{"compound": "cubic Rh6 Sb1 Sn1", "space_group": "Fm-3m, cubic", "system": "In_Sn center, 1/4 substitution", "method": "HSE12s", "density of states within about 0.4 eV of the Fermi level [states/eV per atom]": 0.523}
{"compound": "tetragonal Ga2 Se1 Si1", "space_group": "I-42d, tetragonal", "method": "G0W0 with spin-orbit coupling", "theoretical band gap [eV]": 1.83}
{"compound": "Bi2ZnSe4", "space_group": "C2/m", "method": "r2SCAN+rVV10", "electrons per atom (filled shells, Bi 6s)": 2.0, "band centre from the valence band top (filled shells, Bi 6s) [eV]": -10.28, "electrons per atom (filled shells, Bi 6p)": 2.3, "electrons per atom (filled shells, Zn 3d)": 10, "band centre from the valence band top (filled shells, Zn 3d) [eV]": -6.66, "electrons per atom (filled shells, Se 4p)": 4.7}
{"compound": "tetragonal Pt2Si", "system": "Sn_Pt center, 1/16 substitution", "method": "WC", "density of states within about 0.4 eV of the Fermi level [states/eV per atom]": 0.379}
{"compound": "orthorhombic F4 Rh1", "space_group": "Cmmm, orthorhombic", "method": "r2SCAN+rVV10", "energy above hull [meV/atom]": 63, "cohesive energy [eV/atom]": 3.48, "density [g/cm³]": 4.84}
{"compound": "rhombohedral B1 Cl2 K1 O3 Zn2", "space_group": "R32, rhombohedral", "method": "hybrid DFT (HSE06)", "theoretical least direct gap [eV]": 5.97, "theoretical band gap with spin-orbit coupling [eV]": 5.59, "lab value": "optical gap = 6.42 eV (UV absorption edge)"}
{"compound": "Ag2In2TeSe3", "space_group": "C2", "system": "electrons", "method": "HSE06 with spin–orbit coupling", "Seebeck coefficient at 600 K (doping 1e+18 per cm³) [μV/K]": -289, "Seebeck coefficient at 600 K (doping 1e+19 per cm³) [μV/K]": -123}
{"compound": "orthorhombic Ge1 K2 Mg3 P4", "space_group": "C222, orthorhombic", "method": "DFT (r2SCAN)", "remark": "without LO-TO splitting", "top optical phonon [cm-1]": 386}
{"compound": "2H-SnS2", "method": "DFT (r2SCAN)", "volume [Å³/atom]": 24.4}
{"compound": "rhombohedral Bi1 Mn2 O6 Tl1", "space_group": "R3, rhombohedral", "method": "r2SCAN+U", "net spin moment (with spin-orbit coupling) [μB per formula unit]": 7.99}
{"compound": "rhombohedral Br2 Eu1 Hg1", "space_group": "R-3m, rhombohedral", "method": "r2SCAN+rVV10", "net moment [μB/atom]": 1.75}
{"compound": "tetragonal In4 Sn4 Sr1", "space_group": "P42/nmc, tetragonal", "method": "DFT (r2SCAN)", "mean Bader charge (Sr) [e]": 1.43, "mean Bader charge (In) [e]": -0.13, "mean Bader charge (Sn) [e]": -0.23}
{"compound": "monoclinic Hf3 N2 Zr1", "space_group": "C2/m, monoclinic", "method": "DFT (r2SCAN)", "interband ε2 (0.5 eV)": 18, "interband ε2 (0.75 eV)": 19, "interband ε2 (1 eV)": 21, "interband ε2 (1.25 eV)": 20, "interband ε2 (1.5 eV)": 13, "interband ε2 (2 eV)": 15}
{"compound": "monoclinic Pu3 Rb2 Se6", "space_group": "C2/m, monoclinic", "method": "r2SCAN+rVV10", "magnetisation [T]": 0.44, "spin polarisation at Fermi level [%]": 100}
{"compound": "film of fluorite CaF2(111) on rhombohedral InSe(0001)", "method": "r2SCAN+rVV10", "work of separation [J/m²]": 0.329, "shortest distance across [Å]": 3.26, "interface dipole [eV]": 0.125}
{"compound": "monoclinic P2 Pt1 Sr2", "space_group": "C2/m, monoclinic", "method": "DFT (r2SCAN)", "mean interband ε2 from 800 to 2500 nm": 8.2}